Simulation summary

r²SCAN+U gives Mn$_{3}$O$_{2}$F$_{4}$ (P$\bar{1}$, triclinic) a theoretical E$_{g}$ of 0.51 eV. SCAN+rVV10 predicts that AlN (F-43m) (at 3 GPa) has a theoretical E$_{g}$ of 3.92 eV. As measured, AlN (zinc blende, F-43m) at ambient pressure has a band gap of 5.34 eV (indirect). r2SCAN gives YCu$_{4}$P$_{3}$ (P4/nmm, tetragonal) a theoretical E$_{g}$ of 0.00 eV. GW (G0W0@r²SCAN) predicts that Ba4Ti3O10 (Fmm2) has a theoretical E$_{g}$ of 4.12 eV. HSE06 gives rock-salt scandium(III) nitride (Fm$\bar{3}$m, cubic) a theoretical E$_{g}$ of 0.92 eV. As measured, it has a band gap of 0.9 eV. vdW-DF predicts that ZrSn$_{2}$S$_{3}$Se$_{3}$ (P3m1, trigonal) has a theoretical E$_{g}$ of 0.28 eV. HSE06 predicts that trithorium tetranitride (Th$_{3}$N$_{4}$) (R$\bar{3}$m, rhombohedral) has a theoretical E$_{g}$ of 2.39 eV. Experiment gives it a band gap of 1.7 eV. r2SCAN gives Y$_{2}$Mn$_{2}$Cm$_{2}$O$_{5}$Te$_{2}$F$_{2}$ (C2, monoclinic) a theoretical E$_{g}$ of 1.11 eV. r²SCAN+U predicts that Ra2LaCu2CoO7 (Pmmm) has a theoretical E$_{g}$ of 0.30 eV. HSE06 gives lithium metatantalate (LiTaO$_{3}$) (Pnma, orthorhombic) a theoretical E$_{g}$ of 4.27 eV. Experimentally, LiTaO3 (R3c) has a band gap of 4.8 eV. HSE06 gives the (110) facet of MgZrIrIn (F$\bar{4}$3m, cubic) (4.6-Å-thick slab) a theoretical E$_{g}$ of 0.00 eV. HSE06 gives delafossite silver aluminium oxide (R$\bar{3}$m, rhombohedral) (biaxially strained by +0.5% in the (0001) plane) a theoretical E$_{g}$ of 2.84 eV. In experiments on unstrained AgAlO2 (R-3m), the optical gap is 3.6 eV (powder, diffuse reflectance). HSE06 gives CuHg$_{2}$InTe$_{4}$ (I$\bar{4}$2m, tetragonal) a theoretical E$_{g}$ of 0.42 eV. HSE06 predicts that Cu2AsS3 (Cc) has a theoretical E$_{g}$ of 0.00 eV. r2SCAN gives NaCaRhH$_{6}$ (F$\bar{4}$3m, cubic) a theoretical E$_{g}$ of 3.49 eV. r2SCAN gives the (100) facet of scandium orthotantalate (ScTaO$_{4}$) (Pmn2$_{1}$, orthorhombic) (7.8-Å-thick slab) a theoretical E$_{g}$ of 5.09 eV.